Within r2SCAN+U, FeZr3F15 (R-3c) is found to have a bulk over shear modulus of 1.81, a longitudinal sound speed of 6.33 km/s, a transverse sound speed of 3.57 km/s, a mean sound speed of 3.97 km/s, a Debye temperature of 516 K and a minimum lattice thermal conductivity of 1.4 W/(m K). Within r²SCAN, V3CP (Cmcm) is found to have a density of states within about 0.2 eV of the Fermi level of 0.689 states/eV per atom. Cs6Br3ClF2 (C2/m) was studied in r2SCAN+rVV10 shifted to the HSE06 gap, where its onset of direct absorption at 1 per μm equals 5.67 eV, its computed onset above band gap equals 0.07 eV, its onset of direct absorption at 10 per μm equals 6.30 eV, its direct absorption at 589 nm equals 0.00 per μm and its efficiency of an ideal solar cell 0.5 μm thick by direct absorption equals 0.0 %. barium copper ruthenium oxide (BaCuRuO5) (P-1) was studied in r²SCAN, where its magnetisation equals 0.11 T and its spin polarisation at Fermi level equals 100 %. Within r²SCAN, Ca2MgIr2 intermetallic (C2/c) is found to have a sizes of spin moments (with spin-orbit coupling, Ir) of 0.18 μB and a net spin moment (with spin-orbit coupling) of 0.40 μB per formula unit. C30H28N2O4S4 (P-1) was studied in r2SCAN+rVV10 shifted to the HSE06 gap, where its computed onset above band gap equals 0.08 eV, its onset of direct absorption at 10 per μm equals 1.87 eV and its efficiency of an ideal solar cell 0.5 μm thick by direct absorption equals 20.5 %. Within r²SCAN, Sc6Sb2As3Te (C2/m) is found to have a computed band gap with spin-orbit coupling of 0.00 eV. Within HSE06+SOC, electrons in Li2SnO6H6 (P21/c) is found to have a Seebeck coefficient at 600 K (doping 1e+18 per cm³) of -492 μV/K, a Seebeck coefficient at 600 K (doping 1e+19 per cm³) of -296 μV/K and a Seebeck coefficient at 600 K (doping 1e+20 per cm³) of -123 μV/K. lanthanum telluride (La4Te3) (R-3m) was studied in r²SCAN, where its volume equals 36.5 Å³ per atom. Within r2SCAN+rVV10, a-SiC0.562 (ρ = 2.368 g/cm³) (remark: a learned potential made the glass) is found to have a harmonic heat capacity (500 K) of 0.944 J/(g K) and a harmonic heat capacity (600 K) of 0.991 J/(g K). Neutral antisite As on the Sb sublattice in ordered InAs0.75Sb0.25 (I-42m) (32-site supercell) was studied in GGA-PBEsol, where its computed gap between filled and empty levels equals 0.000 eV. magnesium cadmium arsenide (Mg2CdAs2) (P3m1) was studied in r²SCAN, where its field gradient Vzz (Cd) equals 0.95 ×10²¹ V/m² and its field gradient's asymmetry (Cd) equals 0.00. In2Al4N3As3 (Cm) (on the lattice of Ga2Al4N3As3) was studied in r²SCAN (remark: doubtful: the result may have an error that comes from the set-up or the analysis), where its mean distance from the In site to its first shell of neighbours equals 2.308 Å. Ta4SiP (P4/mcc) was studied in r²SCAN, where its interband ε2 (0.5 eV) equals 58, its interband ε2 (0.75 eV) equals 39, its interband ε2 (1 eV) equals 33, its interband ε2 (1.25 eV) equals 29, its interband ε2 (1.5 eV) equals 24 and its interband ε2 (2 eV) equals 22. Holes in Bi4BaO6Br2 (I4/mmm) was studied in r2SCAN+SOC (remark: The undoped crystal's own electrons and holes change the coefficient by 10 μV/K or more up to 10²¹ per cm³ at 300 K, up to 10²¹ at 600 K and up to 10²¹ at 900 K, and the second set's often at heavier doping and lower temperature too. Those values, of which some even have their sign reversed, hang on the overlap, and on giving electrons and holes the same relaxation time. r2SCAN can close a real gap), where its Seebeck coefficient at 300 K (doping 1e+18 per cm³) equals -2 μV/K, its Seebeck coefficient at 300 K (doping 1e+19 per cm³) equals -2 μV/K, its Seebeck coefficient at 300 K (doping 1e+20 per cm³) equals -1 μV/K and its Seebeck coefficient at 300 K (doping 1e+21 per cm³) equals 7 μV/K. SrLa2InO (P4/mmm) was studied in r2SCAN+rVV10, where its electrons per atom (filled shells, La 5d) equals 2.1, its band centre from the Fermi level (filled shells, La 5d) equals -1.88 eV, its electrons per atom (filled shells, La 4f) equals 0.1, its band centre from the Fermi level (filled shells, La 4f) equals -2.54 eV, its electrons per atom (filled shells, In 5s) equals 1.3 and its band centre from the Fermi level (filled shells, In 5s) equals -5.29 eV. Ba2Ge2Bi (Cmmm) was studied in r2SCAN+rVV10, where its quadrupole coupling size (Ge) equals 50.5 MHz, its highest NQR line (Ge) equals 8.42 MHz, its field gradient Vzz (Bi) equals 111 ×10²¹ V/m², its field gradient's asymmetry (Bi) equals 0.14, its quadrupole coupling size (Bi) equals 1133 MHz and its highest NQR line (Bi) equals 189 MHz. ordered Sn0.25Si0.25Ge0.5(10-10) surface (P-3m1) (H-passivated thin film, t = 10.7 Å) was studied in r2SCAN+SOC, where its surface electron affinity equals 3.91 eV. strontium platinum silicide (SrPtSi3) (I4mm) was studied in r²SCAN, where its plasma energy equals 4.8 eV, its root mean square Fermi speed equals 0.74 ×10⁶ m/s, its states of both spins at Fermi level equals 0.30 per eV per atom, its electron phonon coupling lambda equals 0.51, its transport electron phonon coupling equals 0.49 and its phonon energy below which half of the transport coupling lies equals 23 meV. barium arsenide (Ba3As2) (P-3m1) was studied in r2SCAN+SOC, where its valence spin splitting equals 0.00 meV, its valence spin splitting coefficient α equals 0.00 eV Å, its conduction spin splitting equals 0.00 meV and its conduction spin splitting coefficient α equals 0.00 eV Å. Within r²SCAN, lanthanum indium silicide (La11In6Si4) (I4/mmm) is found to have a volume of 30.0 Å³ per atom. Within r2SCAN+SOC, electrons in cadmium phosphide (CdP2) (I4122) (remark: The undoped crystal's own electrons and holes change the coefficient by 10 μV/K or more up to 10¹⁸ per cm³ at 900 K, and the second set's often at heavier doping and lower temperature too. Those values hang on the gap, and on giving electrons and holes the same relaxation time. r2SCAN usually makes a gap too narrow. HSE06 gives these bands a gap of 1.36 eV) is found to have a Seebeck coefficient at 600 K (doping 1e+18 per cm³) of -494 μV/K, a Seebeck coefficient at 600 K (doping 1e+19 per cm³) of -299 μV/K and a Seebeck coefficient at 600 K (doping 1e+20 per cm³) of -127 μV/K. Within r2SCAN+rVV10 with HSE06 band edges, cubic YMg (100) on cubic Y3Al5O12 (100) (remark: this method failed a lab check: a barrier's change between two metals on one substrate) is found to have an electron barrier of 1.01 eV and a hole barrier of 5.23 eV. 4H-Au (P63/mmc) was studied in r²SCAN, where its mean interband ε2 from 800 to 2500 nm equals 3.0. the hexagonal HfB2 (11-20)/ferroelectric orthorhombic HfO2 (100) interface was studied in r2SCAN+rVV10, where its shortest distance across equals 2.00 Å and its interface dipole equals -0.50 eV. C5H5FBrN (P21/m) was studied in r2SCAN+D3(BJ) (remark: doubtful), where its mean electron effective mass equals 2.80 electron masses. Within r2SCAN+rVV10, PrOBr (P4/nmm) (remark: 4f levels left out) is found to have an energy above hull of 0.0 meV/atom and a density of 6.33 g/cm³. Electrons in Al2C3N6 (R-3c) was studied in HSE06+SOC, where its Seebeck coefficient at 600 K (doping 1e+18 per cm³) equals -579 μV/K, its Seebeck coefficient at 600 K (doping 1e+19 per cm³) equals -381 μV/K, its Seebeck coefficient at 600 K (doping 1e+20 per cm³) equals -194 μV/K and its Seebeck coefficient at 600 K (doping 1e+21 per cm³) equals -69 μV/K. Y3Co3Ni intermetallic (Cmcm) was studied in r²SCAN, where its volume equals 18.5 Å³ per atom. Within r²SCAN, thallium molybdenum selenide (TlMo6Se8) (R-3) is found to have a resistivity times mean free path along worst axis of 51.5 ×10⁻¹⁶ Ω m². Within r²SCAN, fcc Os is found to have a volume of 14.1 Å³ per atom. When Os (P63/mmc) is measured, the volume is 13.99 Å³/atom (diffraction). barium gallium niobium oxide (Ba4GaNb3O12) (Im-3m) was studied in r²SCAN, where its plasma frequency equals 1.91 eV, its rms Fermi velocity equals 2.71 ×10⁵ m/s, its resistivity times mean free path equals 39.5 ×10⁻¹⁶ Ω m² and its spin polarisation of current equals 98 %.